{"formula": "Sn6MgLa", "sg": "P4/mmm", "xc": "r²SCAN", "electrons per atom (filled shells, Sn 5p)": 2.6, "band centre from the Fermi level (filled shells, Sn 5p) [eV]": -2.96}
{"formula": "SnZnCu2Se2Te2", "sg": "Fmm2", "xc": "PET-OMAD-S (machine-learned potential)", "lowest optical phonon at the zone centre (negative if imaginary) [cm⁻¹]": 50.70, "mean lattice thermal conductivity at 300 K [W/(m K)]": 5.910, "mean lattice thermal conductivity at 300 K with a single isotope of each element [W/(m K)]": 6.007}
{"formula": "LaMg2Zn4", "sg": "I4/mmm", "xc": "r²SCAN", "mean Bader basin volume (La) [Å³]": 23.4, "mean Bader basin volume (Mg) [Å³]": 6.8, "mean Bader basin volume (Zn) [Å³]": 24.6}
{"formula": "Al3As2Sb", "sg": "P3m1", "case": "under biaxial strain of +2% in the (0001) plane, other dimensions fixed", "xc": "MS2", "energy relative to the unstrained cell [meV/atom]": 9.888, "mean in-plane stress, positive in tension [GPa]": 3.081}
{"formula": "InGa3P3Sb", "sg": "P3m1", "xc": "GGA-PBEsol", "remark": "without LO-TO splitting", "top optical phonon [cm⁻¹]": 362}
{"formula": "PbTeO3 (lead tellurite)", "sg": "P41", "case": "native Pb interstitial, under the most favorable growth conditions for the defect", "xc": "r2SCAN with HSE06 band edges", "remark": "further charges may be stable", "formation energy with Fermi level in mid gap [eV]": 2.13}
{"formula": "Sc6SiGeC2", "sg": "Fm-3m", "case": "+1.6% isotropic strain within the (001) plane", "xc": "HSE", "lowest optical phonon at the zone centre (negative if imaginary) [cm⁻¹]": 80.56}
{"formula": "CrLaF6", "sg": "R-3m", "xc": "r2SCAN+U", "effective density of valence states at 300 K [per cm³]": 2.1e+21, "distance to the next valence band of its spin [eV]": 0.00, "distance to the valence top of the other spin [eV]": 1.67}
{"formula": "Sb6S2Se2Te5", "sg": "C2/m", "xc": "LDA", "calculated band gap [eV]": 0.17}
{"formula": "Cu3SbSe4", "sg": "I-42m", "xc": "OFR2", "volume [Å³ per atom]": 22.3, "experiment": "volume = 22.59 Å³/atom (diffraction)"}
{"formula": "Hg3S2Se", "sg": "Cmc21", "xc": "SevenNet-l3i5 (machine-learned potential)", "volume [Å³ per atom]": 28.3}
{"formula": "CsRbO2", "sg": "Imm2", "xc": "GGA-PBEsol", "transverse speed of sound in a polycrystal [km/s]": 1.193, "elastic Debye temperature [K]": 139.9}